Simulation summary

vanadium aluminium carbide MAX phase (P6$_3$/mmc); HSE06+D3; isotropic shear modulus 150 GPa; Young's modulus of a randomly oriented polycrystal 366 GPa; Poisson's ratio of a randomly oriented polycrystal 0.219; elastic stiffness c11 391 GPa; elastic stiffness c12 116 GPa; elastic stiffness c13 139 GPa; vs lab value: shear modulus = 116 GPa (polycrystal, ultrasonic speeds of sound), Young's modulus = 277 GPa (polycrystal, sound velocity), Poisson's ratio = 0.2 (211 MAX phase)
hcp holmium (P6$_3$/mmc); rVV10; isotropic shear modulus 27.6 GPa; Young's modulus of a randomly oriented polycrystal 68.8 GPa; Poisson's ratio of a randomly oriented polycrystal 0.244; elastic stiffness c11 79.2 GPa; elastic stiffness c12 24.4 GPa; elastic stiffness c13 26.6 GPa; vs lab value: shear modulus = 27.85 GPa (isotropic aggregate, extrapolated to 0 K, averaged literature data), Young's modulus = 68 GPa, Poisson's ratio = 0.231 (hcp), C11 = 76.5 GPa (295 K, measured values compiled by Hearmon), C12 = 25.6 GPa (295 K, measured values compiled by Hearmon), C13 = 20.6 GPa (hcp, single crystal, 300 K)
zinc blende ZnSe; BLYP; isotropic shear modulus 26.4 GPa; Young's modulus of a randomly oriented polycrystal 67.0 GPa; Poisson's ratio of a randomly oriented polycrystal 0.269; elastic stiffness c11 71.5 GPa; elastic stiffness c12 36.9 GPa; elastic stiffness c13 36.9 GPa; vs lab value: shear modulus = 29.1 GPa, Young's modulus = 70 GPa (CVD material), Poisson's ratio = 0.28 (zinc blende), C11 = 81 GPa (cubic ZnS structure), C12 = 48.81 GPa (cubic, single crystal, 298 K)
lanthanum hexaboride (Pm$\bar{3}$m); AM05; isotropic shear modulus 132 GPa; Young's modulus of a randomly oriented polycrystal 319 GPa; Poisson's ratio of a randomly oriented polycrystal 0.205; elastic stiffness c11 488 GPa; elastic stiffness c12 25.8 GPa; elastic stiffness c13 25.8 GPa; vs lab value: Young's modulus = 400 GPa, Poisson's ratio = 0.2, C11 = 474 GPa (single crystal, 200 K, ultrasonic), C12 = 18 GPa (single crystal, 200 K, ultrasonic)
phenacite (beryllium orthosilicate); HSE06+D3; isotropic shear modulus 105 GPa; Young's modulus of a randomly oriented polycrystal 267 GPa; Poisson's ratio of a randomly oriented polycrystal 0.274; elastic stiffness c11 342 GPa; elastic stiffness c12 148 GPa; elastic stiffness c13 95.7 GPa; vs lab value: shear modulus = 98.9 GPa (phenacite, single crystal, 298 K, isotropic average), C11 = 341.9 GPa (phenacite, single crystal, 298 K), C12 = 148 GPa (phenacite, single crystal, 298 K), C13 = 136 GPa